Computed values

La3Rh2In2Ga (Amm2) by r2SCAN → atomic volume 25.1 Å³/atom
Rb2PbHgCl6 (R-3) by r²SCAN+rVV10 → atomic volume 30.7 Å³/atom
VS (Pnma) by AM05 → atomic volume 12.9 Å³/atom; vs experiment: volume 14.11 Å³/atom (diffraction)
AgCuP2Rb4 (#38), 2/2 SL by PBEsol → atomic volume 29.1 Å³/atom
σ-AlTa2, -1.2% equibiaxial strain in (001) by PBEsol → atomic volume 16.4 Å³/atom
SiGe3 (P3m1) by LDA → atomic volume 21.2 Å³/atom
BrCaGaO2 (#12) by r2SCAN → atomic volume 17.0 Å³/atom
calcium disilicide (#212) by r2SCAN → atomic volume 21.4 Å³/atom; vs experiment: CaSi2 (P-3m1): volume 22.25 Å³/atom (diffraction)
GaNi3Zn3 (#166) by HISS → atomic volume 13.0 Å³/atom
AlBaBi2Li (#119) by r²SCAN+rVV10 → atomic volume 29.4 Å³/atom
Nb5Pt3 (#65) by PBEsol → atomic volume 16.4 Å³/atom
perovskite O3PbRu (#62) by r2SCAN → atomic volume 12.4 Å³/atom
Ta5Ni (C2/m) by r2SCAN → atomic volume 16.9 Å³/atom
β-elemental tin (#141) by LDA → atomic volume 26.0 Å³/atom; vs experiment: volume 27.06 Å³/atom (298 K, diffraction)
calcium silicofluoride (#176) by r2SCAN → atomic volume 13.0 Å³/atom
Ca2GeS4 (#4) by r2SCAN → atomic volume 23.1 Å³/atom
Co4PtTi5 (#123) by SevenNet-0 (machine-learned potential) → atomic volume 13.7 Å³/atom
Al2SiC (R3m) by r2SCAN → atomic volume 14.0 Å³/atom
CdBeS2 (I-42d) by r²SCAN+rVV10 → atomic volume 18.8 Å³/atom
inverse spinel copper(II) ferrite (#74) by LDA → atomic volume 9.3 Å³/atom
SeTe2Zn3 (#21) by r2SCAN → atomic volume 24.1 Å³/atom
CaCu(CO3)2 (P-1) by r²SCAN+U → atomic volume 10.8 Å³/atom
ordered PtSe0.5S0.5 (#69), -2.25% axial strain in the [100] direction by r2SCAN → atomic volume 19.9 Å³/atom
CuGaPd2 (#225) by r2SCAN → atomic volume 13.7 Å³/atom